DFT results

| Crystal | Symmetry | Case | Functional | Remark | Result | lab value |
|---|---|---|---|---|---|---|
| CoPd3Ni4 | I4/mmm | (100) surface, 3.7 Å film | HSE06 hybrid DFT | doubtful: the cells may be in different spin or electronic states, so their differences needn't come from the stated change | density of states within about 0.2 eV of the Fermi level 0.286 states/eV per atom; spin polarisation near the Fermi level 26.00 %; largest spin moment on one atom 2.341 μB | - |
| WCu3 | Pm-3m | on the lattice of WRu3 | HSE06 hybrid DFT | - | density of states within about 0.2 eV of the Fermi level 0.514 states/eV per atom; spin polarisation near the Fermi level -56.21 %; largest spin moment on one atom 1.407 μB | - |
| Hf2Ni4ZnAl | P-3m1 | - | DFT (PBEsol) | - | density of states within about 0.2 eV of the Fermi level 0.655 states/eV per atom; shear modulus (Hill average) 64.04 GPa; Young's modulus (Hill average) 170.6 GPa; elastic constant C11 257.6 GPa; elastic constant C12 135.3 GPa; elastic constant C13 117.5 GPa | - |
| YCu2Si2 | - | (100) film, about 8 Å thick, with Ag for the outermost Cu | HISS | - | density of states within about 0.2 eV of the Fermi level 0.292 states/eV per atom | - |
| BaSrGe3 | Cmcm | - | optB88-vdW | - | density of states within about 0.2 eV of the Fermi level 0.510 states/eV per atom | - |
| Zr2Ti3VO2 | Imm2 | -3.6% uniaxial strain along [010] | DFT (PBEsol) | - | density of states within about 0.2 eV of the Fermi level 0.638 states/eV per atom; energy relative to the unstrained cell 14.14 meV/atom; uniaxial stress, positive in tension -9.080 GPa | - |
| VPd3 | Pm-3m | +1% biaxial strain in the (001) plane | WC | - | density of states within about 0.2 eV of the Fermi level 1.214 states/eV per atom; spin polarisation near the Fermi level 87.76 %; largest spin moment on one atom 1.361 μB | - |
| Cu3Au-type Mn3Ge | - | -2.4% uniaxial strain along [001] | r2SCAN+SOC | - | density of states within about 0.2 eV of the Fermi level 0.612 states/eV per atom; largest spin moment on one atom 3.186 μB; largest orbital moment on one atom, in size 0.003 μB | unstrained Mn3Ge (Pm-3m): ordered moment 0.87 μB (powder, for Mn, saturation magnetisation per Mn) |
| GeSn6C | P3m1 | - | revTPSS | - | density of states within about 0.2 eV of the Fermi level 0.344 states/eV per atom | - |
| ordered LaGa0.8Al0.2 | P4/mmm | (101) face, 14.6 Å film | optB88-vdW | - | density of states within about 0.2 eV of the Fermi level 0.708 states/eV per atom | - |
| NiAu2CuSn2 | Immm | - | DFT-LDA | - | density of states within about 0.2 eV of the Fermi level 0.443 states/eV per atom | - |
| RuCo2NiIrAl5 | Amm2 | - | r2SCAN+rVV10 | doubtful: the cells may be in different spin or electronic states, so their differences needn't come from the stated change | density of states within about 0.2 eV of the Fermi level 0.284 states/eV per atom | - |
| Cr3Al4 | I4/mmm | - | r2SCAN meta-GGA | - | density of states within about 0.2 eV of the Fermi level 0.348 states/eV per atom; spin polarisation near the Fermi level -20.26 %; largest spin moment on one atom 2.259 μB | - |
| zirconium monosulfide | P-62m | - | MS0 | - | density of states within about 0.2 eV of the Fermi level 0.268 states/eV per atom | - |
| ZrB | Pnma | - | DFT-LDA | - | density of states within about 0.2 eV of the Fermi level 0.659 states/eV per atom | - |
| Sc2Zr2FeRuCo2 | I4mm | -1.2% biaxial strain in the (001) plane | r2SCAN meta-GGA | - | density of states within about 0.2 eV of the Fermi level 0.381 states/eV per atom; energy relative to the unstrained cell 4.958 meV/atom; mean in-plane stress, positive in tension -4.147 GPa | - |
| Ba4MgIn | P4/mmm | (110) surface, 6.0 Å film | DFT (PBEsol) | doubtful | density of states within about 0.2 eV of the Fermi level 1.239 states/eV per atom | - |
| B2 ScZn | - | (110) face, 7.0 Å film | DFT-LDA | - | density of states within about 0.2 eV of the Fermi level 1.038 states/eV per atom | - |
| L12 NbRh3 | - | +3% biaxial strain in the (110) plane | r2SCAN-L | - | density of states within about 0.2 eV of the Fermi level 0.656 states/eV per atom; mean Fermi velocity 4.660 10⁵ m/s; energy relative to the unstrained cell 39.33 meV/atom; mean in-plane stress, positive in tension 13.92 GPa | - |
| ZrRu8 | I4/mmm | - | r2SCAN meta-GGA | - | density of states within about 0.2 eV of the Fermi level 1.082 states/eV per atom | - |
| SrRu2As2 | I4/mmm | - | PBEsol+SOC | - | density of states within about 0.2 eV of the Fermi level 0.362 states/eV per atom | - |
| CrAs2Se6 | R3 | +2.4% biaxial strain in the (0001) plane, other dimensions held | rev-vdW-DF2 | - | density of states within about 0.2 eV of the Fermi level 0.454 states/eV per atom; spin polarisation near the Fermi level 89.47 %; largest spin moment on one atom 2.392 μB; energy relative to the unstrained cell 4.393 meV/atom; mean in-plane stress, positive in tension 1.184 GPa | - |
| Sn2TaSe4Te2 | C2/m | +0.5% biaxial strain in the (001) plane | DFT-LDA | - | density of states within about 0.2 eV of the Fermi level 0.434 states/eV per atom; energy relative to the unstrained cell 0.260 meV/atom; mean in-plane stress, positive in tension 0.309 GPa | - |
| NbV2Mo | P4/mmm | (110) face, 8.7 Å film | HSE06 hybrid DFT | - | density of states within about 0.2 eV of the Fermi level 0.810 states/eV per atom | - |
| Ga2GeN | P63/mmc | - | vdW-DF2 | - | density of states within about 0.2 eV of the Fermi level 0.362 states/eV per atom | - |
| CaMnIrGe2 | I-4m2 | (100) face, 4.0 Å film | DFT-LDA | - | density of states within about 0.2 eV of the Fermi level 0.668 states/eV per atom; spin polarisation near the Fermi level -4.17 %; largest spin moment on one atom 3.866 μB | - |
| TiMo5Pt2 | P-4m2 | - | DFT-LDA | - | density of states within about 0.2 eV of the Fermi level 1.119 states/eV per atom | - |
| SrPtSb | P63/mmc | - | HSE06 hybrid DFT | - | density of states within about 0.2 eV of the Fermi level 0.549 states/eV per atom | - |
| Ta4GaGeC2 | P-6m2 | - | LAK | - | density of states within about 0.2 eV of the Fermi level 0.355 states/eV per atom | - |
| ScPdNi4 | F-43m | -1.5% uniaxial strain along [110] | SG4 | - | density of states within about 0.2 eV of the Fermi level 1.152 states/eV per atom; energy relative to the unstrained cell 2.211 meV/atom; uniaxial stress, positive in tension -3.724 GPa | - |
| Ta5Mn4Ni | P4/mmm | at 16 GPa | r2SCAN-L | - | density of states within about 0.2 eV of the Fermi level 0.556 states/eV per atom | - |
| CaScCu2Ge2 | P-3m1 | - | DFT (PBEsol) | - | density of states within about 0.2 eV of the Fermi level 0.398 states/eV per atom; shear modulus (Hill average) 52.46 GPa; Young's modulus (Hill average) 129.0 GPa; elastic constant C11 196.4 GPa; elastic constant C12 49.37 GPa; elastic constant C13 40.04 GPa | - |